* C₇H₉NO₃ in P2₁2₁2₁: r2SCAN+rVV10 EFG Vzz (N) -2.80 ×10²¹ V/m², electric field gradient asymmetry η at the nitrogen nucleus 0.01, N quadrupolar coupling magnitude 1.39 MHz, highest N NQR frequency 1.04 MHz
* MgAu (100) [Pm3̄m]/RuTe₂ (100) [Pa3̄]: r2SCAN+rVV10 (remark: this method failed a lab check: work of separation) ideal work of separation 1.36 J/m2
* Mg₂GeO₄ in Imma: HSE06 computed energy gap 4.88 eV; vs experimental value: Mg2GeO4 (spinel, Fd-3m): optical gap = 5.1 eV (film, spectroscopic ellipsometry)
* Pb₂Zn₃S₅ in R3m, under 3 GPa pressure: PET-OMAD-S+D3(BJ) (machine-learned potential) volume per atom 22.0 Å3/atom
* BaPtZnSn₂(100) in P4/nmm, terminated by BaPtZnSn₂ over BaPtZnSn₂: r²SCAN specific surface energy 0.78 J/m2
* Nd₂(XeF₂)₅(AsF₆)₆ in C2/m: r2SCAN+rVV10 elastic shear modulus 6.5 GPa, elastic modulus (E) 17.3 GPa, ν 0.33, theoretical density 3.90 g/cm³, bulk modulus (K) 17.1 GPa, universal anisotropy index A^U 1.3
* CsTiI₃ in P6₃/mmc, -1% equibiaxial strain in (101̄0): MACE-MPA-0 (machine-learned potential) volume per atom 40.9 Å3/atom
* AgGaSi3H2Cl3 in P-1: r²SCAN theoretical density 2.92 g/cm³, E_hull (compound itself excluded from the hull) 70 meV atom⁻¹, crystal binding energy relative to isolated atoms 3.30 eV atom⁻¹
* VTe₂H in R3m, 2D form, 2-layer: HISS surface electron affinity χ 3.78 eV
* ScCr₂VO₆ in R3, 300 K: r2SCAN+U κph 19 W/(m K), lattice contribution to thermal conductivity in the isotopically pure limit 19 W/(m K), κL at 100 nm grain size 11 W/(m K), lattice thermal diffusivity 6.5 mm²/s, CV/V 2.97 MJ/(m³ K), heat-capacity-weighted phonon–phonon linewidth in per cent of frequency 0.96
* MgGeP₂ (101) [I4̄2d] covered by CuGaSe₂ (101) [I4̄2d], fit 2: r2SCAN+rVV10 with HSE06 band edges (remark: this method missed its lab check) valence band discontinuity ΔEv (positive if higher in CuGaSe₂) -0.07 eV, conduction band discontinuity ΔEc (positive if higher in CuGaSe₂) -0.79 eV
* Rh (111) [Fm3̄m] on top of AgInO₂ (011̄2) [R3̄m]: r2SCAN+rVV10 with HSE06 band edges (remark: this method failed a lab check: a barrier's change between two metals on one substrate) barrier height ΦBn 0.137 eV, barrier height ΦBp 1.48 eV
* Ba₃Au₂As₄ in C2/m: r2SCAN+rVV10 number of electrons in occupied 5p states per Ba atom 6.0, centroid of the occupied Ba 5p PDOS (EF = 0) -13.51 eV, number of electrons in occupied 5d states per Au atom 9.7, centroid of the occupied Au 5d PDOS (EF = 0) -4.72 eV, number of electrons in occupied 4s states per As atom 1.8, centroid of the occupied As 4s PDOS (EF = 0) -10.58 eV
* LiInP₂O₇ in P2₁: r²SCAN EFG Vzz (Li) 0.142 ×10²¹ V/m², electric field gradient asymmetry η at the lithium nucleus 0.75, Li quadrupolar coupling magnitude 0.137 MHz, highest Li NQR frequency 0.075 MHz, EFG Vzz (In) 2.97 ×10²¹ V/m², electric field gradient asymmetry η at the indium nucleus 0.71
* La₂YScBi₄ in P2/m: r2SCAN+rVV10 (remark: metallic, and in good metals electrons carry most of the heat) K/μ 1.77, P-wave velocity VP 3.56 km s⁻¹, shear-wave speed cs 2.02 km s⁻¹, mean sound velocity vm 2.24 km s⁻¹, Debye temperature TD 209 K, κL,min 0.41 W/(m K)
* CaGa2S4 in Fddd, Ga on S's site, site 32h at 0.0 0.34 0.5: DD-RSH-CAM (remark: further charges may be stable) (3+/2+) thermodynamic transition level above the valence band edge 1.71 eV, (3+/2+) thermodynamic transition level below the conduction band edge 2.98 eV, (2+/1+) thermodynamic transition level above the valence band edge 1.76 eV, (2+/1+) thermodynamic transition level below the conduction band edge 2.93 eV, (1+/1-) thermodynamic transition level above the valence band edge 3.05 eV, (1+/1-) thermodynamic transition level below the conduction band edge 1.64 eV
* orthorhombic SiP, O at the P position, 4a position with (x, y, z) = (0, 0.11, 0.35): r2SCAN+rVV10 with HSE06 band edges FWHM at room temperature of the luminescence from electron capture by a centre of charge 0 0.43 eV
* TiSnS₂Se₂ in C2/m: vdW-DF3-opt2 average DOS within approximately ±0.2 eV of the Fermi level 0.244 states/eV per atom
* Chevrel-phase EuMo₆Se₈: r²SCAN centroid of the occupied Se 4p PDOS (EF = 0) -3.41 eV
* K₂ZnTe₂ in Ibam: an optimally tuned hybrid with spin-orbit coupling computed energy gap 3.51 eV; vs experimental value: band gap = 3.0 eV (powder, optical)
* CuMg₂GaS₄(110) in I4̄2m, terminated by CuGaS₂ over Mg₂S₂ and, on the other side, terminated by Mg₂S₂ over CuGaS₂: r²SCAN averaged surface energy E_surf 0.61 J/m2, azimuthally averaged mean surface stress (tensile > 0) 0.2 N/m
* FeCoIr₂ in P4/mmm: r²SCAN ratio of absorption cross-section to particle volume for a small sphere suspended in water at wavelengths of 400 to 700 nm 8.0 μm²/μm³, ratio of absorption cross-section to particle volume for a small sphere suspended in water at wavelengths of 700 to 1350 nm 2.4 μm²/μm³
* TaO₂ (100) [P4₂/mnm]/CoSi₂ (111) [Fm3̄m]: r2SCAN+rVV10 ideal work of separation 1.36 J/m2, closest atomic contact across the interface 1.71 Å
* Na₂BaOsO₅ in Immm: r²SCAN number of electrons in occupied 5p states per Ba atom 5.9, normalized first moment of the occupied Ba 5p projected density of states about the VBM -11.98 eV, number of electrons in occupied 5d states per Os atom 5.1, normalized first moment of the occupied Os 5d projected density of states about the VBM -5.37 eV, number of electrons in occupied 2p states per O atom 5.0, normalized first moment of the occupied O 2p projected density of states about the VBM -3.38 eV
* MgP₂ in P4₃2₁2: r²SCAN root-mean-square displacement of Mg along one axis at 298 K 0.111 Å, root-mean-square displacement of P along one axis at 298 K 0.102 Å
* Y₄TiN₄ in I4/m: r²SCAN bulk modulus 138 GPa
* ordered inverse spinel MgGa₂O₄ in P4₁22, O self-interstitial: HSE06 (remark: further charges may be stable) (1+/0) thermodynamic transition level above the valence band edge 1.39 eV, donor ionization energy (1+/0) 3.37 eV, (0/2-) thermodynamic transition level above the valence band edge 4.06 eV, (0/2-) thermodynamic transition level below the conduction band edge 0.69 eV
* ordered Mg₀.₂₅Hg₀.₇₅S in P4̄3m, S self-interstitial: the study of a defect in DD-RSH-CAM (with r2SCAN+rVV10's lattice and size correction) DD-RSH-CAM donor ionization energy 0.70 eV, deepest defect level from the nearest band edge (DD-RSH-CAM) 0.70 eV
* Ag₂MnGeS₄ in I4̄: r²SCAN (remark: without LO-TO splitting) highest Γ-point phonon frequency 368 cm⁻¹
* hexagonal La2O3 in P-3m1, Si on La's site next to interstitial O: PBE0 (3+/2+) thermodynamic transition level above the valence band edge 0.92 eV, (2+/1+) thermodynamic transition level above the valence band edge 1.43 eV, (1+/1-) thermodynamic transition level above the valence band edge 2.06 eV
* Na₂ZnS₂(110) in Ibam, terminated by Na over S: r²SCAN bulk CBM minus lowest unoccupied surface-state energy 0.31 eV, scalar surface stress ½ Tr f (positive if tensile) -0.4 N/m
* ordered LiHf₀.₅Ti₀.₅RhSn in P4̄m2: r²SCAN electron DOS effective mass 2.0 m_e, conduction-band effective DOS at room temperature 6.9e+19 per cm³, energy difference between the first and second conduction bands 0.00 eV, hole effective mass mh* 0.95 m_e, DOS effective mass m*_DOS (holes) 5.7 m_e, NV (300 K) 3.4e+20 per cm³